* CuPdSn2Sr (space group I-4m2): r²SCAN electrons per atom (filled shells, Pd 4d) 9.4, band centre from the Fermi level (filled shells, Pd 4d) -3.19 eV, electrons per atom (filled shells, Cu 3d) 9.8, band centre from the Fermi level (filled shells, Cu 3d) -3.05 eV, electrons per atom (filled shells, Sn 5s) 1.5, band centre from the Fermi level (filled shells, Sn 5s) -7.52 eV
* AlGa3P2Sb2 (space group Cmm2), uniaxial [001] strain of +3%: B3LYP computed smallest direct gap 1.028 eV, energy relative to the unstrained cell 5.807 meV/atom, uniaxial stress, positive in tension 2.470 GPa
* Y2Zn2Ge3 (space group Cmcm): r²SCAN colour CIELAB (L*) 76, colour CIELAB (a*) 0.00, colour CIELAB (b*) -2, colour CIELAB (C*) 2
* Pt2Sn3Sr3 (space group C2/m): r²SCAN states at the Fermi level 0.49 per eV per atom
* gamma-eucryptite (AlLiO4Si) (space group Pc): r²SCAN volume 12 Å³/atom; vs experimental value: volume = 11.67 Å³/atom (diffraction)
* HgIn2PbI3Cl (space group P1), Cm order with 42% unlike pairs: r²SCAN computed band gap 1.3 eV
* Cu2RhZr (space group I4/mmm): r²SCAN unscreened plasma energy of free electrons 4.74 eV, least unscreened plasma energy over polarisations 3.82 eV, lowest plasmon 15.12 eV, sunlight absorbed by an opaque piece 48 %, daylight through a 10 nm film 16 %, width of hyperbolic range 0.00 eV
* Ba2SrZn, (110) surface slab, ~8 Å thick, outermost Ba replaced by Ca: optB88-vdW density of states within about 0.2 eV of the Fermi level 1.145 states/eV per atom
* Hf2La2O5Te2 (space group I4/mmm): HSE06 computed least direct gap 2.04 eV, computed band gap with spin-orbit coupling 1.73 eV, computed least direct gap with spin-orbit coupling 1.73 eV
* CsAg2CeCl6 (space group R-3): r²SCAN+U nearest neighbours (Ag–Cl) 2.75 Å, nearest neighbours (Ce–Cl) 2.78 Å, nearest neighbours (Cs–Cl) 3.50 Å
* Ca2Pd4PAs3 (space group P-4m2), neutral Ca interstitial, 40-atom cell: HSE06 density of states within about 0.4 eV of the Fermi level 0.294 states/eV per atom
* Br2FRb (space group P4/mmm): r²SCAN with spin–orbit coupling valence spin splitting 0.00 meV, valence spin splitting coefficient α 0.00 eV Å, conduction spin splitting 0.00 meV, conduction spin splitting coefficient α 0.00 eV Å
* Ag3AuS2 (space group I4_132): r²SCAN shifted to the HSE06 gap refractive index at long wavelengths 3.07, electronic permittivity 9.43, refractive index at 589 nm 3.50, onset of direct absorption at 1 per μm 1.39 eV, computed onset above band gap 0.26 eV, onset of direct absorption at 10 per μm 1.96 eV
* C12H14Fe2N4O4S2 (space group P-1): r²SCAN+rVV10 volume 11 Å³/atom
* AlAsGa2P2 (space group Cm), uniaxially strained by +1.6% along [100], zero transverse strain: DD-PBE0 computed band gap 1.9 eV
* AlC5Cr2Ti4 (space group P6_3/mmc): r²SCAN formation energy -0.7 eV/atom
* B8Ba4O19Te (space group Cc): r²SCAN mean electron effective mass 9.00 m_e
* CaCu2 (space group P6/mmm): r²SCAN quadrupole coupling size (Cu) 20.4 MHz, highest NQR line (Cu) 10.2 MHz
* In7Pd3 (space group Im-3m): r²SCAN mean on site force constant (Pd) 109 N/m, mean on site force constant (In) 80 N/m
* Ba6BiAs2P (space group P21/c): HSE06 computed least direct gap 1.21 eV, computed band gap with spin-orbit coupling 0.97 eV, computed least direct gap with spin-orbit coupling 1.00 eV
* La6Sb3AsP2 (space group C2/m): r²SCAN+rVV10 elastic constant (C46) -10.0 GPa
* AmBa2S6 (space group P4_2/nmc): r²SCAN+rVV10 hole mass (in the ab plane) 0.73 m_e
* Bi6GeSe10 (space group R-3m): r²SCAN+rVV10 shifted to the HSE06 gap refractive index at 589 nm (across c) 6.15, refractive index at 589 nm (along c) 5.10
* CsFe4KS6 (space group Amm2): r²SCAN distance to the next valence band of its spin 0.00 eV